Simulation summary

1. GaB5As6 in Pmm2: DFT (r2SCAN) lattice constant a 3.471 Å, lattice constant b 10.51 Å, lattice constant c 4.941 Å
2. cubic K₂NaIrF₆ in Fm-3m: G₀W₀@r2SCAN, before the exciton calculated band gap by G0W0, before the exciton 6.96 eV
3. CdCl2-type CdBr2 in R-3m, +4.5% uniaxial strain along [11-20]: PBE+D3(BJ) lowest optical phonon at the zone centre (negative if imaginary) 73.50 cm⁻¹, mean lattice thermal conductivity at 300 K 1.294 W/(m K), lattice thermal conductivity across the c axis at 300 K 1.664 W/(m K), mean lattice thermal conductivity at 300 K with a single isotope of each element 1.297 W/(m K)
4. cubic LiMgSb in F-43m: HSE06+D3 calculated band gap 1.59 eV
5. silver subfluoride (Ag2F) in P-3m1, +1% uniaxial strain along [1-100]: DFT (PBEsol) volume 14.4 Å³/atom; vs experiment: unstrained Ag2F (P-3m1): volume 14.56 Å³/atom (diffraction)
6. hexagonal RaAuSi in P-6m2: DFT (r2SCAN) density 8.71 g/cm³, energy above competing phases 53 meV/atom, cohesive energy 3.73 eV/atom, states at Fermi level 0.75 per eV per atom
7. tetragonal K₂MgPd₂ in P4/nmm: DFT (r2SCAN) width of the clear window above the lowest plasmon 0.00 eV, width of the hyperbolic range of photon energy 0.00 eV, chroma C* 9, lightness L* 73, redness a* 7, yellowness b* 5
8. monoclinic Pb₂TeO₅ in C2/c: DFT (r2SCAN) formation energy -1.25 eV/atom
9. tetragonal Ti₂TcIn in P4/mmm: DFT (r2SCAN) formation energy -0.47 eV/atom
10. Lu2(CN2)Cl4 in C2/m: r2SCAN+D4 calculated least direct gap 3.45 eV
11. AlB2-type hafnium diboride: DFT (PBE) lowest optical phonon at the zone centre (negative if imaginary) 437.9 cm⁻¹
12. orthorhombic sodium thiophosphate in Pmn2₁: r2SCAN+rVV10 (remark: without LO-TO splitting) highest zone-center phonon frequency 563 cm-1; vs experiment: Na3PS4 (P-421c): highest zone-centre phonon 570 cm⁻¹ (powder, 100 K, Raman)